Formula  Space group  expt.  Theory  Remark  Result
Al2 Fe2 Ge1  I4/mmm  -  r2SCAN  -  maximum on-site magnetic moment 1.47 Bohr magnetons; saturation magnetisation μ_0M_s 0.00 T; magnitude of the spin polarization at the Fermi level 0.00 %; ferromagnetic stabilization energy relative to the lowest competing magnetic order -64 meV per magnetic atom
Cu1 F6 Ga1  Fm-3m  -  r2SCAN  -  maximum on-site magnetic moment 1.26 Bohr magnetons; saturation magnetisation μ_0M_s 0.00 T; ferromagnetic stabilization energy relative to the lowest competing magnetic order -47.3 meV per magnetic atom
Mo2 O3  R-3c  -  r2SCAN+U  -  maximum on-site magnetic moment 1.70 Bohr magnetons; saturation magnetisation μ_0M_s 0.00 T; ferromagnetic stabilization energy relative to the lowest competing magnetic order -203 meV per magnetic atom
Cr1 Rh7  Fm-3m  -  r2SCAN  -  maximum on-site magnetic moment 2.90 Bohr magnetons; saturation magnetisation μ_0M_s 0.18 T; magnitude of the spin polarization at the Fermi level 18 %; ferromagnetic stabilization energy relative to the lowest competing magnetic order 158 meV per magnetic atom
Cu3 O5 Sn1  P63/mmc  -  r2SCAN+rVV10  the magnetic order is undecided  maximum on-site magnetic moment 0.59 Bohr magnetons; saturation magnetisation μ_0M_s 0.14 T; magnitude of the spin polarization at the Fermi level 5 %; ferromagnetic stabilization energy relative to the lowest competing magnetic order 0.0 meV per magnetic atom
Co1 Hf1 V2  Pmma  -  r2SCAN  the magnetic order is undecided  maximum on-site magnetic moment 1.36 Bohr magnetons; saturation magnetisation μ_0M_s 0.00 T; magnitude of the spin polarization at the Fermi level 0.00 %; ferromagnetic stabilization energy relative to the lowest competing magnetic order -1 meV per magnetic atom
Al3 Ge1 Mn1  I4/mmm  -  r2SCAN  -  maximum on-site magnetic moment 2.69 Bohr magnetons; saturation magnetisation μ_0M_s 0.00 T; magnitude of the spin polarization at the Fermi level 0.00 %; ferromagnetic stabilization energy relative to the lowest competing magnetic order -5 meV per magnetic atom
In1 S8 Ti4  F-43m  -  r2SCAN  -  maximum on-site magnetic moment 0.52 Bohr magnetons; saturation magnetisation μ_0M_s 0.00 T; magnitude of the spin polarization at the Fermi level 0.00 %; ferromagnetic stabilization energy relative to the lowest competing magnetic order -10 meV per magnetic atom
Bi1 Nb1 Se4  P3  -  r2SCAN+rVV10  the magnetic order is undecided  maximum on-site magnetic moment 0.55 Bohr magnetons; saturation magnetisation μ_0M_s 0.06 T; magnitude of the spin polarization at the Fermi level 66 %; ferromagnetic stabilization energy relative to the lowest competing magnetic order 0.0 meV per magnetic atom
Au1 Gd1 O3  Pbcm  -  r2SCAN  -  maximum on-site magnetic moment 6.87 Bohr magnetons; saturation magnetisation μ_0M_s 0.00 T; ferromagnetic stabilization energy relative to the lowest competing magnetic order -1 meV per magnetic atom
awaruite (FeNi3)  -  ordered moment 2.97 μB (for Fe, neutron diffraction), saturation magnetisation 1.265 T (Cu3Au (L1_2) type, ordered, 298 K)  r2SCAN  -  maximum on-site magnetic moment 3.19 Bohr magnetons; saturation magnetisation μ_0M_s 1.43 T; magnitude of the spin polarization at the Fermi level 58 %; ferromagnetic stabilization energy relative to the lowest competing magnetic order 101 meV per magnetic atom
In2 Ni2 O5  C2/m  -  r2SCAN+U  -  maximum on-site magnetic moment 1.67 Bohr magnetons; saturation magnetisation μ_0M_s 0.00 T; ferromagnetic stabilization energy relative to the lowest competing magnetic order -36 meV per magnetic atom
Cr1 Ga1 Mo1 O9 V3  P321  -  HSE06  the magnetic order is undecided  maximum on-site magnetic moment 2.44 Bohr magnetons; saturation magnetisation μ_0M_s 0.00 T
Cr2 In1 Ni1  Cmm2  -  r2SCAN  -  maximum on-site magnetic moment 3.00 Bohr magnetons; saturation magnetisation μ_0M_s 0.00 T; magnitude of the spin polarization at the Fermi level 0.00 %
As1 Cr1 O6 Sn1  P42nm  -  r2SCAN+U  -  maximum on-site magnetic moment 2.43 Bohr magnetons; saturation magnetisation μ_0M_s 0.00 T; ferromagnetic stabilization energy relative to the lowest competing magnetic order -1 meV per magnetic atom
Co1 Pd1  Cmcm  Co1 Pd1 (phase not stated): ordered moment 1.97 μB (for Co, neutron diffraction), saturation moment per atom 1.16 μB  r2SCAN  -  maximum on-site magnetic moment 2.20 Bohr magnetons; saturation magnetisation μ_0M_s 1.06 T; magnitude of the spin polarization at the Fermi level 60 %; ferromagnetic stabilization energy relative to the lowest competing magnetic order 57 meV per magnetic atom